Calculations on TlSe-type In0.5Ga0.5Se (I4/mcm, No. 140) (P = 2 GPa) with N12 yield a theoretical band-gap energy of 0.00 eV.

Calculations on Zn2Cd2SeTe3 (Amm2) with N12-SX yield a theoretical band-gap energy of 1.38 eV.

Calculations on a thin film exposing the (110) face of La2AlSi (around 10 Å in thickness, indices relative to the ordered structure's axes, outermost La exchanged for Y) with SG4 yield a theoretical band-gap energy of 0.00 eV.

With LDA, we obtain for LiNbO3-type magnesium metasilicate a theoretical band-gap energy of 5.87 eV. When MgSiO3 (enstatite, Pbca) is measured, the band gap is 8.8 eV (300 K, normal-incidence specular reflectance).

With HSE06, we obtain for tetragonal NdMnSbO (P4/nmm, No. 129) (remark: 4f levels left out) a theoretical band-gap energy of 1.09 eV.

Calculations on monoclinic MoSSe (Cm, No. 8) with DD-PBE0 yield a theoretical band-gap energy of 1.23 eV. In the lab, MoSSe (Janus 1H monolayer, P3m1) shows an optical gap of 1.75 eV (monolayer, 77 K, photoluminescence).

Calculations on Be2Mg5ZnS8 (C2) with M05 yield a theoretical band-gap energy of 5.76 eV.

With HSE06, we obtain for monoclinic Sr(BF4)F (C2/c, No. 15) a theoretical band-gap energy of 8.08 eV.